Computed values

formula  space group  case  theory  estimated Stokes shift of Ce³⁺ [eV]  estimated width of each of Ce³⁺'s two emission bands at 300 K [meV]
Ba8Sr8Y8Al5Si3O37N3  #1  site: Y1  an estimate of Ce³⁺'s light (PBEsol ΔSCF and a learned potential's force constants)  0.29  220
Ba3Ga4O9  #2  -  an estimate of Ce³⁺'s light (r²SCAN+U ΔSCF and a learned potential's force constants)  0.63  318